DFT (r2SCAN) run on Hf3GaC (hafnium gallium carbide) [Cmcm, orthorhombic] finished: K_0 = 157 GPa
WC run on SrLa2SnO6 [R-3] finished: K_0 = 96 GPa
r2SCAN+rVV10 run on La8Mg2P3S6 [R-3m, rhombohedral] finished: K_0 = 83 GPa
r2SCAN+rVV10 run on VF4 [P21/c] finished: K_0 = 29 GPa
rigid-ion Morse (force field) run on Mg2GeO4 [P-3m1, trigonal] finished: K_0 = 108 GPa [measured: Mg2GeO4 (Pnma): bulk modulus 124.6 GPa (powder, synchrotron XRD in a diamond-anvil cell)]
DFT (r2SCAN) run on La3CuAu2In3 intermetallic [P-62m, hexagonal] finished: K_0 = 73 GPa
PET-MAD-S 1.6+D3(BJ) (machine-learned potential) run on AgInTeSe [I212121] finished: K_0 = 46 GPa
DFT (PBEsol) run on GaAl5P6 (gallium aluminum phosphide) [C222, orthorhombic] finished: K_0 = 87 GPa
DFT (r2SCAN) run on Sc4PdPt2Ag [R-3m] finished: K_0 = 128 GPa
DFT (r2SCAN) run on Sc4BiSe2 [Cmcm] finished: K_0 = 78 GPa
hybrid DFT (HSE06) run on Mo4V2C3 [P31m] finished: K_0 = 288 GPa
DFT (r2SCAN) run on BaMgAlGe2 (barium magnesium aluminum germanide) [I-4m2, tetragonal] finished: K_0 = 47 GPa
DFT (r2SCAN) run on La3Pt4Al2 intermetallic [C2/m, monoclinic] finished: K_0 = 95 GPa
r2SCAN+rVV10 run on CsNdS2 (cesium neodymium sulfide) [P63/mmc, hexagonal] finished: K_0 = 44 GPa
DFT (r2SCAN) run on Ti2Co3 intermetallic [I4/mmm, tetragonal] finished: K_0 = 162 GPa
r2SCAN+U run on orthorhombic FeAlO3 finished: K_0 = 200 GPa
DFT (r2SCAN) run on AuTl2 intermetallic [I4/mcm, tetragonal] finished: K_0 = 46 GPa
DFT (r2SCAN) run on V2O3(SeO3)2 [P21/c, monoclinic] finished: K_0 = 45 GPa
DFT (r2SCAN) run on WRe4OsC3 (tungsten rhenium osmium carbide) [P-6m2, hexagonal] finished: K_0 = 418 GPa
DFT (r2SCAN) run on PdAg5Au4 intermetallic [P4/mmm, tetragonal] finished: K_0 = 130 GPa
DFT (r2SCAN) run on Mg3Ir2In2 [R-3m] finished: K_0 = 102 GPa
PET-OMat-S (machine-learned potential) run on Ni6PtGe4 [P3m1] finished: K_0 = 153 GPa
DFT (r2SCAN) run on BaAl2Ti2O8 (barium aluminum titanium oxide) [P-3, trigonal] finished: K_0 = 77 GPa
DFT (r2SCAN) run on TiMnCoGe (titanium manganese cobalt germanide) [F-43m, cubic] finished: K_0 = 221 GPa
DFT (r2SCAN) run on Mg2LaAs2 (magnesium lanthanum arsenide) [P-3m1, trigonal] finished: K_0 = 67 GPa
DFT (r2SCAN) run on Mg3Cu8Sn [R3m] finished: K_0 = 110 GPa
r2SCAN+U run on LiFe3Mo2O8 (lithium iron molybdenum oxide) [C2/m, monoclinic] finished: K_0 = 169 GPa
r2SCAN+rVV10 run on C10H6Cl6N2Zn [P-4b2, tetragonal] finished: K_0 = 17 GPa
r2SCAN+rVV10 run on (NH4)2K10LiZn6RhF28 [P1, triclinic] finished: K_0 = 59 GPa
DFT (r2SCAN) run on Ni3Sn-type UPt3, spin-paired calculation finished: K_0 = 222 GPa [measured: UPt3 (hexagonal, P63/mmc): bulk modulus 208 GPa (adiabatic, approximate)]
SevenNet-l3i5 (machine-learned potential) run on RuPt5 [P4/mmm] finished: K_0 = 243 GPa
DFT (r2SCAN) run on Zr4CoPd4Pb4 intermetallic [P-43m, cubic] finished: K_0 = 120 GPa